DFT results

1. RuSm3 (space group Pnma): r²SCAN volume 28 Å³/atom
2. zinc-blende AsGa (space group F-43m), (Te(As) + Si(As)) complex: HSE06 binding energy (positive if they attract) (Si_As(-1) + Te_As(+1) → Si_As–Te_As(0)) 0.29 eV
3. Al3Cu2Ir2Ru3 (space group P-1), neutral point defect Ru(Ir), supercell size: 30 atoms, reference: pure elements: PET-OMat-S (machine-learned potential) formation energy 0.6 eV
4. Sr3CaZn2 (space group P4/mmm): r²SCAN lattice constant a 3.928 Å, lattice constant c 13.89 Å
5. ClMgS2Sb (space group C2/m): HSE06 calculated band gap 2.8 eV
6. CsPuBS4 (space group P-1): r²SCAN calculated least direct gap 0.58 eV, calculated band gap with spin-orbit coupling 0.63 eV
7. AgAlGeSe4 (space group I-4): r2SCAN+rVV10 field gradient Vzz (Ge) 1.47 ×10²¹ V/m², field gradient's asymmetry (Ge) 0.00, quadrupole coupling size (Ge) 6.95 MHz, highest NQR line (Ge) 1.16 MHz, field gradient Vzz (Se) 29.1 ×10²¹ V/m², field gradient's asymmetry (Se) 0.63
8. LaO6Y3 (space group Ia-3): r²SCAN shear modulus 59.0 GPa, Young's modulus 156 GPa, Poisson ratio 0.32, density 5.29 g/cm³, hydrostatic bulk modulus 143 GPa, universal anisotropy index 0.15
9. CCoY2 (space group Immm), (105) facet, terminated by half a plane of Y, with half a plane of CoC, half a plane of Y and Y beneath: r2SCAN+rVV10 tensile surface stress averaged over directions 0.9 N/m
10. CGe3Pb4 (space group P-4m2), (001)-plane biaxial strain: -3%: PBEsol lowest optical phonon at the zone centre (negative if imaginary) 20.33 cm⁻¹
11. Cu3Ni (space group I4/mmm): r²SCAN nearest neighbours (Cu–Cu) 2.50 Å, nearest neighbours (Ni–Cu) 2.50 Å
12. Al3Co2Mn5V2 (space group Immm), (312) facet: r²SCAN work function 4.7 eV
13. Li5Ni7O12 (space group C2): r2SCAN+U formation energy -1.4 eV/atom
14. CaPd6Ti (space group P4/mmm): r²SCAN colour CIELAB (L*) 81, colour CIELAB (a*) 5, colour CIELAB (b*) 5, colour CIELAB (C*) 7
15. O4SnSr2 (space group P42/ncm): HSE06 calculated band gap 4.6 eV [experiment: O4SnSr2 (Cmce): optical gap 4.6 eV (roughly, at an unstated temperature, by optical absorption)]
16. GeO5Zn3 (space group Pmn21): r²SCAN density 5.05 g/cm³, energy above competing phases 31 meV/atom, cohesive energy 4.20 eV/atom
17. Cl7Cs3Mg2 (space group I4/mmm), electron transport: r2SCAN with spin–orbit coupling Seebeck coefficient at 300 K (doping 1e+18 per cm³) -396 μV/K, Seebeck coefficient at 300 K (doping 1e+19 per cm³) -207 μV/K, Seebeck coefficient at 300 K (doping 1e+20 per cm³) -67 μV/K
18. HInO4Se (space group P-1): r²SCAN isochoric specific heat at 298 K 0.475 J/(g K)
19. Ag2AsCuO4 (space group P1), point defect H(i): a hydrogen-like model (on r2SCAN's band mass) (remark: a hydrogen-like estimate) defect's donor level by HSE06, below the conduction-band bottom 0.11 eV, defect's deepest level by HSE06, from the nearer band edge 0.11 eV
20. Mn2Pt9Ti (space group P4/mmm): r²SCAN magnetisation 0.61 T, spin polarisation at Fermi level 26 %
21. BaSiO3 (space group P212121), Fe on Si's site: r2SCAN with HSE06 band edges unpaired electrons (charge +2) 2, unpaired electrons (charge 0) 4, unpaired electrons (charge -1) 5, unpaired electrons (charge -2) 4, unpaired electrons (charge -3) 3
22. K2SrZnBi2 (space group Pmc21): r2SCAN+rVV10 electrons per atom (filled shells, K 3p) 6.0, band centre from the Fermi level (filled shells, K 3p) -15.39 eV, electrons per atom (filled shells, Zn 3d) 10, band centre from the Fermi level (filled shells, Zn 3d) -7.25 eV, electrons per atom (filled shells, Bi 6s) 1.8, band centre from the Fermi level (filled shells, Bi 6s) -10.36 eV
23. RuSiGe (Ge content 62.5%) (space group P213), random-alloy phase: HSE06 gaps to the conduction edge at other points (near k = (0.3, 0.22, 0)) 0.66 eV, gaps to the conduction edge at other points (near k = (0.33, 0.1, 0)) 0.66 eV
24. Cr2CuSe4 (space group Fd-3m), neutral point defect V(Se), Se-rich conditions: r²SCAN unrelaxed formation energy 2.65 eV, change of net moment 0.9 μB